Calculations on rhombohedral Bi(0001) on top of tetragonal Bi₂OS₂(001) with r2SCAN+rVV10 yield a minimum interfacial distance of 3.57 angstrom.

With HSE06, we obtain for Na₃Cd₂SbO₆ [C2/m, monoclinic] a calculated bandgap energy of 3.15 eV.

Calculations on Sr2CaSnSe4 [P2/m] with r2SCAN+rVV10 yield a C44 of 41.5 GPa, a C55 of 41.6 GPa, a C66 of 30.7 GPa, a C15 of -14.3 GPa, a C25 of 14.0 GPa and a C35 of 0.5 GPa.

With r2SCAN+U, we obtain for Li₄GaCr₃O₈ [P2/m, monoclinic] an electron effective mass along [010] of 2.7 m_e, an effective mass of electrons along the crystallographic a axis of 3.8 m_e and a m_e* (⊥ ab) of 29 m_e.

In the lab, BaCu2SnS4 (trigonal P31) shows an electronic permittivity of 4.8 (film, spectroscopic ellipsometry). Calculations on CBTS [P3₁21, trigonal] with r2SCAN shifted to the HSE06 gap yield a n_∞ of 2.63, an ε_∞ of 6.90, a n(589 nm) of 2.98, a long-wavelength birefringence of 0.053, a birefringence (λ = 589 nm) of 0.003 and a direct optical absorption onset E_onset at 1 μm⁻¹ of 1.64 eV.

With r2SCAN+rVV10, we obtain for BiMoS [C2/m, monoclinic] a reflectivity at 450 nm of 47 %, a reflectivity at 550 nm of 48 %, a reflectivity at 633 nm of 48 % and a reflectivity at 650 nm of 48 %.

With r2SCAN, we obtain for LaMgIr₂Ge₂ [P-3m1, trigonal] a number of 4s electrons per germanium atom in filled states of 1.4, a barycentre of the filled part of the Ge 4s band referenced to the Fermi energy of -9.45 eV, a number of 4p electrons per germanium atom in filled states of 3.0 and a barycentre of the filled part of the Ge 4p band referenced to the Fermi energy of -3.84 eV.

Calculations on SrNb₅Se₈ [C2/m, monoclinic] with r2SCAN, from the Fermi surface yield an average plasma frequency of 1.78 eV.

Calculations on Zr₄RhC₂ [Cmcm, orthorhombic] with r2SCAN yield a reflectivity at 450 nm of 41 %, a reflectivity at 550 nm of 45 %, a reflectivity at 633 nm of 50 % and a reflectivity at 650 nm of 50 %.

With r2SCAN, we obtain for MgP₂ [Pna2₁, orthorhombic] a P_s of 30.3 μC/cm2, an upper-bound estimate of the polarization reversal barrier E_b of 182 meV/atom, an upper bound to the double-well depth of the polar distortion of 182 meV/atom, an upper bound on the ideal switching field of 67.5 MV/cm and an energy of the nonpolar reference structure relative to the polar phase of 182 meV/atom.

With r2SCAN, we obtain for Ti₃Mo₃B₄ [Amm2, orthorhombic] a compression modulus of 254 GPa.

With HSE06+SOC, we obtain for conduction electrons in MgCdS₂ [Cm, monoclinic] a Seebeck coefficient (1e+18 cm⁻³ doping, 300 K) of -309 μV K⁻¹, a Seebeck coefficient (1e+19 cm⁻³ doping, 300 K) of -133 μV K⁻¹ and a Seebeck coefficient (1e+20 cm⁻³ doping, 300 K) of -35 μV K⁻¹.

With r2SCAN, we obtain for Hf2PdAl8 [P4/mmm] a free-carrier plasma frequency of 4.60 eV, a root mean square (RMS) electron velocity on the Fermi surface of 6.24 ×10⁵ m/s, a ρ_0λ product of 15.3 ×10⁻¹⁶ Ω m², a minimum plasma frequency of 3.19 eV, a ħω_p (max) of 5.16 eV and a figure of merit ρλ along the optimal transport axis of 12.8 ×10⁻¹⁶ Ω m².

With r2SCAN, we obtain for Sc₆IrGe₂ [P-62m, hexagonal] a logarithmic derivative of the magnetic moment with respect to volume of -0.22 and a B of 90.9 GPa.

Calculations on LaHI₂ [R3m, rhombohedral] with PBEsol+D3 yield a wavenumber of the lowest-lying optical phonon at the Brillouin zone centre (negative if imaginary) of 76.57 cm⁻¹.

With PBEsol, we obtain for HfNbTi₂N₂ [Pm, monoclinic] a mean atomic volume of 13.1 Å³ per atom.

Calculations on Mn2Fe2Co2GaAl [P-4m2] with r2SCAN yield a 400–700 nm absorption cross section per volume of a sphere in water in the small-particle limit of 13 μm²/μm³ and a 700–1350 nm absorption cross section per volume of a sphere in water in the small-particle limit of 3.6 μm²/μm³.

Calculations on Sr₂CdIrO₆ [P2₁/c, monoclinic] with r2SCAN yield a calculated smallest direct gap of 0.89 eV and a calculated band gap in the presence of spin-orbit coupling of 0.67 eV.

Calculations on Ba₃PtAg [Cmmm, orthorhombic] with r2SCAN yield a bulk resistivity times mean free path along the axis where the product is largest of 66.0 ×10⁻¹⁶ Ω m².

With r2SCAN, we obtain for Mg₂GaNbN₄ [Pmn2₁, orthorhombic] a C44 of 73.1 GPa, a C55 of 74.1 GPa and a C66 of 58.6 GPa.

With r2SCAN, we obtain for CaPdAs2 [Cmcm] a reflection dip wavelength λ_dip of 650 nm and a R at the reflectance dip of 39 %.

With G₀W₀@r2SCAN, we obtain for tricopper silicide [Pm-3m, cubic] (start: r²SCAN) a hot-electron lifetime at 2 eV (G0W0) of 12.3 fs, a G₀W₀ IMFP for 2 eV electrons of 12.3 nm, a hot-hole lifetime at 2 eV (G0W0) of 18.0 fs, a hole IMFP at 2 eV (G0W0) of 5.6 nm and a G₀W₀ IMFP for 5 eV electrons of 3.9 nm.

With r2SCAN, we obtain for the 99Ru Mössbauer spectrum of Y₄CoRu [C2/c, monoclinic] a ruthenium isomer shift referenced to metallic ruthenium of 0.24 mm/s, a Ru quadrupole coupling constant of 0.38 mm/s, an electric field gradient V_zz at Ru of 4.90 ×10²¹ V/m² and an EFG asymmetry (Ru) of 0.08.

With r2SCAN, we obtain for Ti2CoRuGe2 [Pmc21] an electronic DOS in a window of about ±0.4 eV centered on the Fermi energy of 0.647 states/eV per atom, a G_VRH of 71.52 GPa, an E_Hill of 188.8 GPa, a Hill-averaged Poisson ratio of 0.320, a longitudinal wave velocity of the polycrystalline aggregate of 5.920 km s⁻¹ and a transverse sound velocity v_t of the polycrystalline aggregate of 3.046 km s⁻¹.